Calculated properties

At the G0W0@HSE06 level, BaPd(IO3)4 [P1] (on the r2SCAN structure) shows a theoretical direct band gap of 4.96 eV. Experimentally, it has a band gap of 1.97 eV (UV-vis diffuse reflectance).
According to r2SCAN, La2H2TeS [#164] has an ab-plane effective electron mass of 0.38 m0 and an effective mass of electrons along the crystallographic c axis of 0.63 m0.
At the r2SCAN level, ScBiS3 [#161] shows a Vzz(Bi) of -3.22 ×10²¹ V/m², a quadrupole asymmetry parameter for bismuth of 0.00, an unsigned quadrupole coupling constant (QCC) of Bi of 32.8 MHz, a highest Bi NQR frequency of 5.47 MHz, a Vzz(Sc) of 0.33 ×10²¹ V/m² and a quadrupole asymmetry parameter for scandium of 0.00.
At the r2SCAN+rVV10 level, R-3m potassium lanthanum sulfide (10-11)/I-42d zinc germanium phosphide (110) shows an interfacial work of separation of 0.54 J/m², a minimum atom–atom distance between film and substrate of 2.29 Å and an interface dipole potential of -2.07 eV.
According to HSE06 + SOC, holes in Th2N2Te [#139] has a thermoelectric power at 600 K and a carrier density of 1e+18 cm⁻³ of 493 uV/K, a thermoelectric power at 600 K and a carrier density of 1e+19 cm⁻³ of 301 uV/K, a thermoelectric power at 600 K and a carrier density of 1e+20 cm⁻³ of 154 uV/K and a thermoelectric power at 600 K and a carrier density of 1e+21 cm⁻³ of 75 uV/K.
According to r2SCAN, Sn3Ag8 [#12] has a shear modulus μ of 18 GPa and an elastic modulus (E) of 52 GPa.
According to r2SCAN+U+rVV10, CuK3Cl5 [#97] has a mean Bader atomic volume of potassium of 21.0 Å3, a mean Bader atomic volume of copper of 13.2 Å3 and a mean Bader atomic volume of chlorine of 33.2 Å3.
At the r2SCAN+rVV10 level, Bi5La8Se [#82] shows a formation energy of -1.22 eV/atom.
At the r2SCAN level, ScGaN2 [R3m] (on the lattice of ScAlN2) shows a lowest zone-center optical phonon frequency (negative if imaginary) of 64.36 1/cm, an ε∞ (isotropic average) of 6.002, a polarization-averaged long-wavelength refractive index of 2.450 and a ne − no of -0.063.
At the HSE06 level, SrGe3Te4 [#6] (on the lattice of BaGe3Te4) shows a photon energy at which the absorption coefficient reaches 10 μm⁻¹ of 1.456 eV, a reflectance at 589 nm of 41.11 %, an index of refraction at 589 nm of 3.977, an optical extinction coefficient at a wavelength of 589 nm of 1.498, an index of refraction at 193 nm of 1.296 and an optical extinction coefficient at a wavelength of 193 nm of 2.092.
According to HSE06, AuAsS [#62] has a DOS within ~0.4 eV of EF of 0.112 states/eV per atom.
According to vdW-DF3-opt2, BiB4N4 [P21/c] has a formation energy of -1.20 eV/atom.
According to r2SCAN+rVV10, C13H17BrO5S [#4] has a Vzz(S) of 7.80 ×10²¹ V/m², a quadrupole asymmetry parameter for sulfur of 0.15, an unsigned quadrupole coupling constant (QCC) of S of 13.1 MHz, a highest S NQR frequency of 6.57 MHz, a Vzz(Br) of 64.3 ×10²¹ V/m² and a quadrupole asymmetry parameter for bromine of 0.03.
At the r2SCAN level, La6Te4SO [#12] (at 8 GPa) shows a volume per atom of 26.7 A^3/atom.
According to r2SCAN, Sc5PdAu4 [P4/mmm] has a Vzz(Pd) of -0.04 ×10²¹ V/m².
At the HSE06 level, AlKCs2P2 [#72] shows a theoretical direct band gap of 1.89 eV and a theoretical Eg (with SOC) of 1.89 eV.